Computed values

Task: estimate the HSE result for C14H10CuN6O4 in Cc, monoclinic.
Answer: calculated VBM–CBM gap 3.9 eV

Task: estimate the r²SCAN result for Ti2SbP in P63/mmc.
Answer: PDOS(E_F) of titanium 3d orbitals per eV per atom of Ti 0.62, PDOS(E_F) of antimony 5s orbitals per eV per atom of Sb 0.008, PDOS(E_F) of antimony 5p orbitals per eV per atom of Sb 0.051 and PDOS(E_F) of phosphorus 3p orbitals per eV per atom of P 0.024

Q: What does r²SCAN give for Hf2Zr3 in C2/c?
A: The reflectivity at 450 nm is 59 %, the reflectivity at 550 nm is 62 %, the reflectivity at 633 nm is 60 % and the reflectivity at 650 nm is 60 %.

Task: estimate the r²SCAN result for Sr2AgIn8 in P4/mmm, tetragonal.
Answer: L* (CIELAB colour) 91, CIELAB a* (+ red, − green) 0.00, CIELAB yellow-blue coordinate b* 1 and C* value in CIELAB color space 1

Q: What does HSE06 + SOC give for Zr2SbP in P63/mmc?
A: The intrinsic S at 300 K is -23 uV/K, the intrinsic S at 600 K is -26 uV/K and the intrinsic S at 900 K is -22 uV/K.

Task: estimate the r2SCAN with HSE06 band edges result for the Be self-interstitial in chalcopyrite beryllium silicon nitride (remark: further charges may be stable).
Answer: ε(+/2+) − E_v 4.75 eV and E_c − ε(+/2+) 0.11 eV

Task: estimate the the RPA on the volume (on r2SCAN's orbitals) result for orthorhombic magnesium germanium nitride.
Answer: volume in the random-phase approximation 11.73 A^3/atom

Q: What does GGA-PBEsol give for FeCoNi4 in C2/m, monoclinic?
A: The total magnetic moment per atom is 1.1 μB per atom.

Task: estimate the r²SCAN result for Zr2ON2 in P1, triclinic.
Answer: V/N 12 A^3/atom

Q: What does r2SCAN + SOC give for holes in strontium niobium oxynitride in Ima2, orthorhombic?
A: The S at carrier concentration 1e+18 cm⁻³ and T = 600 K is 750 uV/K, the S at carrier concentration 1e+19 cm⁻³ and T = 600 K is 551 uV/K, the S at carrier concentration 1e+20 cm⁻³ and T = 600 K is 353 uV/K and the S at carrier concentration 1e+21 cm⁻³ and T = 600 K is 159 uV/K.

Q: What does r²SCAN give for Ta2Pd5Ir5 in P2/m (1 + 1 superlattice)?
A: The DOS within ~0.4 eV of E_F is 0.775 states/eV per atom.

Q: What does r2SCAN+rVV10 give for α-beryllium diiodide in Ibam, orthorhombic (T/K = 600)?
A: The median free path of the heat carriers is 3.8 nm, the median speed of heat-carrying phonons is 1.6 km s⁻¹ and the τ_median of heat-conducting phonons is 2.5 ps.

Task: estimate the DD-RSH-CAM result for YGe2TaO8 in I-4m2, tetragonal.
Answer: calculated VBM–CBM gap 6.7 eV

Q: What does r²SCAN give for orthorhombic sodium metatantalate in Pnma, orthorhombic?
A: The energy offset between the first and second valence bands is 0.00 eV.

Task: estimate the r²SCAN result for TiRh2P12 in C2/c, monoclinic.
Answer: average Bader charge of Ti 1.49 e, average Bader charge of Rh 0.04 e and average Bader charge of P -0.13 e

Task: estimate the rev-vdW-DF2 result for HgSiSbH in P3m1, trigonal.
Answer: lowest zone-center optical phonon frequency (negative if imaginary) 21.98 cm⁻¹

Task: estimate the M11 result for YK2BiSeS3 in Pm (on the lattice of YTl2BiSeS3).
Answer: calculated VBM–CBM gap 7.2 eV

Task: estimate the r2SCAN+rVV10 result for La5NSe4 in I4/mmm, tetragonal.
Answer: electron occupation of the 5d subshell per lanthanum atom 1.8, occupied La 5d band center relative to the Fermi level -2.82 eV, electron occupation of the 4f subshell per lanthanum atom 0.2, occupied La 4f band center relative to the Fermi level -2.46 eV, electron occupation of the 2p subshell per nitrogen atom 4.0 and occupied N 2p band center relative to the Fermi level -2.70 eV

Q: What does HSE06+D3 give for C5H4O3 in P2_1/c, monoclinic?
A: The cell parameter a is 5.088 Å, the unit cell dimension b is 5.845 Å, the lattice constant c is 15.92 Å, the mass per unit volume is 1.573 g/cm³, the mean nearest-neighbor separation is 1.138 Å and the lattice angle β of the conventional cell is 90.44 °.
Experimentally, it has a = 5.189, b = 5.886, c = 16.223 Å (293 K, on the paper's own axes).

Q: What does PET-OMat-S (machine-learned potential) give for RuIr7 in Fm-3m?
A: The lowest zone-center optical phonon frequency (negative if imaginary) is 100.9 cm⁻¹.

Task: estimate the r2SCAN+rVV10 result for the BaAg2SiSe4(101) surface in I-42m, tetragonal (terminated by a half-occupied layer of Ba over Se, from the bulk band edges).
Answer: surface electron affinity (EA) 2.5 eV

Q: What does r²SCAN give for the 193Ir Mössbauer spectrum of Mg8RuIr2 in Immm, orthorhombic?
A: The δ(Ir) relative to metallic Ir is 1.10 mm/s.

Task: estimate the r2SCAN with HSE06 band edges result for an interstitial H atom in inverse spinel dizinc stannate in Imma, orthorhombic (growth conditions most conducive to defect formation).
Answer: E_form at the VBM (q = +1) -1.37 eV and E_form at the VBM (q = 0) 1.41 eV

Q: What does r²SCAN give for ordered Ba0.5Ca0.5La in P4mm, tetragonal?
A: The calculated VBM–CBM gap is 0.0 eV.

Task: estimate the HSE result for Bi in place of Si at the interface of TiSi(101) on Si(001) (1.69×10¹⁴ per cm²) (remark: a nearly equal site gives another shift; an idealized interface; the same calculation in r2SCAN failed its lab check).
Answer: electron Schottky barrier height 0.25 eV and SBH for holes 0.91 eV

Task: estimate the r²SCAN result for CeOs4B4 in P4_2/n, tetragonal.
Answer: incompressibility 272 GPa

Q: What does r2SCAN+U give for potassium trifluoroferrate(II) in Cmmm, orthorhombic?
A: The DOS effective mass m_d* of the conduction band is 1.1 m_e, the effective DOS N_c (T = 300 K) is 3.1e+19 cm⁻³, the separation between the lowest conduction band and the next one of the same spin is 0.18 eV, the hole DOS effective mass is 29 m_e, the N_v at 300 K is 4e+21 cm⁻³ and the energy separation to the next valence band of the same spin is 1.89 eV.

Task: estimate the GGA-PBEsol result for GaAlB2Sb4 in Pmm2, orthorhombic ((001) plane strained biaxially by +1%).
Answer: lowest zone-center optical phonon frequency (negative if imaginary) 63.26 cm⁻¹

Task: estimate the HSE result for Cd2Hg3S3Se2 in Imm2, orthorhombic ((001) plane strained biaxially by +2.4%).
Answer: V/N 27 A^3/atom

Task: estimate the r2SCAN+rVV10 result for C13H13NO3S in P21.
Answer: energy above the hull (EAH) 233 meV per atom, atomisation energy per atom 4.92 eV atom⁻¹ and mass per unit volume 1.47 g/cm³

Q: What does r²SCAN give for PtCu4Ag in P-1?
A: The formation enthalpy is 0.0 eV atom⁻¹.

Q: What does the Boltzmann equation for a metal (on r2SCAN's electron-phonon coupling, with PBEsol's spin-orbit correction) give for mitrofanovite Pt3Te4 in R-3m, rhombohedral?
A: The r2SCAN electron mean free path at 300 K, including any spin-orbit correction is 10.1 nm, the ρ_ph(300 K) is 23.34 μΩ-cm, the ρ(300 K) for 8 nm × 8 nm wire (r2SCAN, SOC-corrected where applicable) is 35.6 μΩ-cm, the electron transport relaxation time τ_tr at 300 K (Drude model, r2SCAN, incl. any SOC correction) is 14.8 fs, the r2SCAN electrical resistivity anisotropy ratio (max/min, including any SOC correction) is 3.73 and the electrical resistivity due to phonon scattering at 300 K in the direction of highest conductivity (r²SCAN plus any spin-orbit coupling correction) is 17.64 μΩ-cm.
Experiment gives Pt3Te4 (R-3m) a resistivity of 26 μΩ cm (trigonal layered mitrofanovite, single crystal, in the basal plane, 295 K, four-point probe).